compound; symmetry; system; method; result; experiment
L12 LiAl3; -; -; DFT-LDA; volume 15.7 Å³/atom; -
RbNaTe; #194; -; r2SCAN meta-GGA; ΔH_f -1.17 eV/atom; -
B2 CoAl; Pm-3m; +0.75% biaxial strain in the (111) plane; r2SCAN meta-GGA; volume 11.4 Å³/atom; -
Mo3Ru2Al; #123; -; DFT (PBEsol); "density of states within about 0.2 eV of the Fermi energy 0.743 states/eV per atom; Voigt–Reuss–Hill shear modulus 117.6 GPa; Hill-averaged Young's modulus 304.2 GPa; C11 489.8 GPa; C12 81.72 GPa; C13 189.8 GPa"; -
Lu2NiSn6; Cmmm; -; r2SCAN, from the optical spectrum; plasma frequency of the Drude term 4.74 eV; -
cesium sodium yttrium chloride; #225; -; r2SCAN+rVV10; net magnetization 0.00 μB per atom; -
BeZnSeTe; #156; -; PET-OMat-S+D3(BJ) (machine-learned potential); lowest Γ-point phonon frequency excluding acoustic modes (imaginary reported as negative) 55.21 1/cm; -
SrCaSe2S2; F222; -; HSE06+D3; volume 23.1 Å³/atom; -
MnP-type NiSi; Pnma; (001) surface, 5.5 Å film; AM05; work function 4.14 eV; NiSi (Pnma): work function 4.82 eV
Lu2Y2N3F3; Pm; -; DFT (PBE); average distance between Lu and its 7 nearest neighbours 2.321 Å; -
NaSnP; #186; -; HSE06 hybrid DFT; calculated electronic band gap 1.06 eV; band gap 0.95 eV (powder, diffuse reflectance)
KScGeS4; #4; -; G0W0@r2SCAN; "minimum direct gap from r²SCAN-based G₀W₀ 3.85 eV; energy difference between the lowest direct and fundamental quasiparticle gaps (G₀W₀, r²SCAN starting point) 0.10 eV"; -
WCo2Ag; P4/mmm; -; DFT-LDA; volume 12.5 Å³/atom; -
Li5Cd2Pb2; #164; -; r2SCAN meta-GGA; ΔH_f -0.31 eV/atom; -
BaZn2P2; #164; -; r2SCAN meta-GGA; r2SCAN electronic dielectric constant 10.51; -
SrCuP; #194; -; DFT-LDA; density of states within about 0.2 eV of the Fermi energy 0.130 states/eV per atom; -